DFT results

With LDA, we obtain for rock-salt SrTe [Fm-3m] (at 4 GPa) a volume of 32.2 Å³ per atom.

Calculations on MgNi₂Sn [Fm3̄m, cubic] with MACE-MPA-0 (machine-learned potential) yield a volume of 14.6 Å³ per atom. Experiment gives MgNi2Sn (Fm-3m) a volume of 14.17 Å³/atom (diffraction).

Calculations on GdAuGa [Pnma, orthorhombic] with r²SCAN yield a volume of 21.0 Å³ per atom.

With PBE+D3(BJ), we obtain for Na₄ClF₃ [Pm3̄m, cubic] a volume of 15.2 Å³ per atom.

Calculations on NbSeI₃ [C2/c, monoclinic] with r²SCAN+D4 yield a volume of 34.7 Å³ per atom.

Calculations on Ga₂AlSb₃ [I4̄m2, tetragonal] with PBEsol yield a volume of 28.8 Å³ per atom.

With LDA, we obtain for antiperovskite Ti3InC [Pm-3m] a volume of 14.4 Å³ per atom.

Calculations on SrEuCl₂F₂ [P4mm, tetragonal] with r²SCAN yield a volume of 19.6 Å³ per atom.

With r²SCAN, we obtain for LiPrSn [P6₃mc, hexagonal] a volume of 25.9 Å³ per atom.

With GFN1-xTB (tight binding), we obtain for B1 lead selenide (-1% biaxial strain in the (111) plane) a volume of 25.8 Å³ per atom. When unstrained PbSe (Fm-3m) is measured, the volume is 28.67 Å³/atom (298 K, diffraction).

With PBE, we obtain for Hf₇O₁₁N₂ [P1, triclinic] a volume of 11.7 Å³ per atom.

Calculations on NiAs-type scandium monotelluride with PBEsol yield a volume of 24.5 Å³ per atom.